Q: What does r2SCAN+U give for SrNpO3 (space group Imma)?
A: The largest spin moment within a sphere is 2.60 μB, the mean spin splitting in the top 1 eV of filled states is 0.015 eV, the mean spin splitting in the bottom 1 eV of empty states is 0.021 eV and the best other order less best altermagnet is 0.6 meV per magnetic atom.

Q: What does HSE06+BSE give for CaSF6 (space group C2/m, #12)?
A: The binding energy of the lowest direct exciton is 1.704 eV, the energy of the lowest bright exciton is 3.692 eV, the onset of strong absorption (10 per μm) is 3.547 eV, the reflectance at 589 nm is 7.248 % and the refractive index at 589 nm is 1.737.

Task: estimate the r2SCAN+rVV10 result for ZnGaAlTe2Se2 (space group P1, #1).
Answer: electrons per atom (filled shells, Te 5s) 1.7, band centre from the valence band top (filled shells, Te 5s) -10.78 eV, electrons per atom (filled shells, Te 5p) 4.5, band centre from the valence band top (filled shells, Te 5p) -2.19 eV, electrons per atom (filled shells, Se 4p) 4.7 and band centre from the valence band top (filled shells, Se 4p) -2.80 eV

Task: estimate the r2SCAN meta-GGA result for MgTiIrAl (space group F-43m) (remark: without LO-TO splitting).
Answer: highest zone-center phonon frequency 373 cm⁻¹

Task: estimate the r2SCAN with HSE06 band edges result for the H_i defect in Y4Hf3O12 (space group P-1, #2) (under the most favorable growth conditions for the defect).
Answer: formation energy with Fermi level in mid gap 1.12 eV

Q: What does r2SCAN meta-GGA give for CaRh4Sb2 (space group P42/mnm, #136)?
A: The permittivity at 633 nm (ε1) is -6.9 and the permittivity at 633 nm (ε2) is 26.

Task: estimate the r2SCAN meta-GGA result for glassy silicon aluminum lanthanum oxynitride (Al/(Si+Al+La) = 0.28, La/(Si+Al+La) = 0.13, N/(N+O) = 0.26) (remark: a learned potential made the glass).
Answer: static dielectric constant 9.293

Task: estimate the DFT (PBEsol) result for Ti4FeAl5 (space group P4/mmm, #123).
Answer: density 4.253 g/cm³, mean distance to the nearest neighbour 2.698 Å, lattice constant a 2.817 Å, lattice constant c 18.81 Å and mean distance from the Ti site to its first shell of neighbours 2.890 Å

Q: What does r2SCAN, against HSE06's band edges give for the C_N defect in thorium nitride fluoride (space group Pnma, #62)?
A: The peak energy of the acceptor's emission is 2.25 eV and the defect's classical barrier to capture is 1.98 eV.

Q: What does r2SCAN+SOC give for CB electrons in ordered Ga0.5Al0.5P (space group P-4m2, #115)?
A: The highest power factor over relaxation time (with a coefficient of at least 100 microvolt per K, 600 K) is 42 ×10¹⁰ W/(m K² s).

Task: estimate the r2SCAN+rVV10 result for the (121) surface of AuCd7Sb16 (space group I222).
Answer: surface energy 0.47 J/m²

Q: What does HSE06 hybrid DFT give for Ta2Ru2IrCo3 (space group C2/m, #12)?
A: The bulk modulus is 297 GPa.

Q: What does r2SCAN+rVV10 and r2SCAN give for ordered Bi2Te1.5Se1.5 (space group R3m, #160)?
A: The largest shear thickness coupling k2 is 0.4 %, the largest clamped film e31f is 0.27 C/m² and the largest harvesting figure is 0.1 GPa.

Task: estimate the r2SCAN+rVV10 result for TlAgS3 (space group Pnma, #62).
Answer: energy above hull 66 meV/atom, cohesive energy 3.07 eV/atom, density 5.71 g/cm³ and formation energy with spin-orbit coupling -0.093 eV/atom

Q: What does r2SCAN+U+rVV10 give for Ag2VCl6 (space group P21/c)?
A: The net magnetic moment is 0.11 μB per atom.

Q: What does r2SCAN meta-GGA give for CdHgS2 (space group P-4m2) (at 2 GPa)?
A: The lowest optical phonon at the zone centre (negative if imaginary) is 16.18 cm⁻¹.

Q: What does r2SCAN meta-GGA give for MnIrZn4 (space group Cmcm, #63)?
A: The plasma frequency is 3.21 eV, the rms Fermi velocity is 4.77 ×10⁵ m/s, the resistivity times mean free path is 24.6 ×10⁻¹⁶ Ω m², the lowest plasma frequency is 1.92 eV, the highest plasma frequency is 4.46 eV and the resistivity times mean free path along best axis is 13.1 ×10⁻¹⁶ Ω m².

Task: estimate the r2SCAN meta-GGA result for KBPO4F (space group Cc, #9).
Answer: field gradient Vzz (K) 0.73 ×10²¹ V/m², field gradient's asymmetry (K) 0.19, quadrupole coupling size (K) 1.06 MHz, highest NQR line (K) 0.535 MHz, field gradient Vzz (B) 0.29 ×10²¹ V/m² and field gradient's asymmetry (B) 0.06

Experiment gives KAuTe (P63/mmc) a volume of 30.36 Å³/atom (diffraction).
Q: What does DFT-LDA give for KAuTe (space group F-43m, #216)?
A: The volume is 27.3 Å³ per atom.

Q: What does r2SCAN meta-GGA give for InTa3O9 (space group P21/m)?
A: The elastic constant (C46) is 5.1 GPa.

Task: estimate the r2SCAN with HSE06 band edges result for the F_O defect in delafossite copper scandium oxide (space group R-3m, #166) (under the most favorable growth conditions for the defect).
Answer: formation energy with Fermi level in mid gap 2.08 eV

Q: What does r2SCAN with HSE06 band edges give for the O_i defect in BaCl2·H2O (space group Pnma, #62)?
A: The zero phonon line (electron capture at charge +1) is 5.63 eV, the relaxation energy (electron capture at charge +1) is 1.24 eV, the mean phonon energy (electron capture at charge +1) is 52 meV, the lower bound on the Huang Rhys factor (electron capture at charge +1) is 23.7, the classical barrier to nonradiative capture (electron capture at charge +1) is 3.88 eV and the emission peak if radiative (electron capture at charge +1) is 4.39 eV.

Q: What does r2SCAN meta-GGA give for terbium scandate (space group Pnma, #62)?
A: The electron density of states mass is 3.9 m_e, the effective density of conduction states at 300 K is 1.9e+20 per cm³, the distance to the next conduction band is 0.02 eV, the hole mass is 1.6 m_e, the hole density of states mass is 2.1 m_e and the effective density of valence states at 300 K is 7.7e+19 per cm³.

Q: What does r2SCAN meta-GGA give for TlBa4Bi3O12 (space group C2/m)?
A: The interband ε2 (3 eV) is 2.6 and the interband ε2 (5 eV) is 3.5.